## Li4RhH5 (#87)
r2SCAN results
magnetic moment per atom: 0.00 μB/atom

## K4CdP2 (#166)
r2SCAN results
magnetic moment per atom: 0.00 μB/atom

## RbCeSnSe3 (#11)
r²SCAN+rVV10 results
magnetic moment per atom: 0.17 μB/atom

## SrCr2C2 (#139), +1% biaxial (001) strain at constant perpendicular cell length
PBEsol results
magnetic moment per atom: 0.00 μB/atom

## MnFe2Al (P4/mmm), on the lattice of MnFe2Ga
HISS results
magnetic moment per atom: 2.38 μB/atom
expt.: unstrained MnFe2Al (Fm-3m): saturation moment per atom 0.395 μB (magnetization)

## CuMnS2 (#8)
r2SCAN results
magnetic moment per atom: 0.00 μB/atom

## Ba2CeTa2N6 (#139)
r2SCAN results
magnetic moment per atom: 0.00 μB/atom

## cubic NiO, -0.8% equibiaxial strain in (001)
PBEsol results
remark: not the ground state
magnetic moment per atom: 0.52 μB/atom

## La12Al7Si (#140)
r2SCAN results
magnetic moment per atom: 0.03 μB/atom

## Mn4AlSi3 (#63)
r2SCAN results
magnetic moment per atom: 0.00 μB/atom

## ordered LiZnIn0.5Ga2.5As4 (#25)
r²SCAN+rVV10 results
magnetic moment per atom: 0.00 μB/atom

## FeCoP6 (#12)
r2SCAN results
magnetic moment per atom: 0.00 μB/atom

## U2Co3Al9 (#63)
r2SCAN results
magnetic moment per atom: 0.00 μB/atom

## ScFe4Zn (F-43m)
r2SCAN results
magnetic moment per atom: 1.50 μB/atom

## Ca2TiReO6 (P21/c)
HSE06 results
magnetic moment per atom: 0.00 μB/atom

## TaNi8 (#139)
r2SCAN results
magnetic moment per atom: 0.28 μB/atom

## Ba2SnPbOs2O12 (#5)
HSE06 results
magnetic moment per atom: 0.11 μB/atom

## Nb4Ge3 (#10)
r2SCAN results
magnetic moment per atom: 0.00 μB/atom

## LaAlN2 (#152)
r2SCAN results
magnetic moment per atom: 0.00 μB/atom

## MgMn3STe3 (#5)
r2SCAN results
magnetic moment per atom: 0.00 μB/atom

## FeIr3 (#123), +0.75% equibiaxial strain in (001)
PBEsol results
magnetic moment per atom: 0.00 μB/atom

## Pd2HfF8 (#12)
r2SCAN results
magnetic moment per atom: 0.00 μB/atom

## Gd2Mo3O12 (#32)
r2SCAN results
magnetic moment per atom: 0.00 μB/atom

## L10 FeNi, at 8 gigapascals
WC results
magnetic moment per atom: 1.51 μB/atom
expt.: Fe0.5Ni0.5 (alloy, Fm-3m) at ambient pressure: saturation moment per atom 1.56 μB (single crystal, 300 K, disordered, volume magnetization)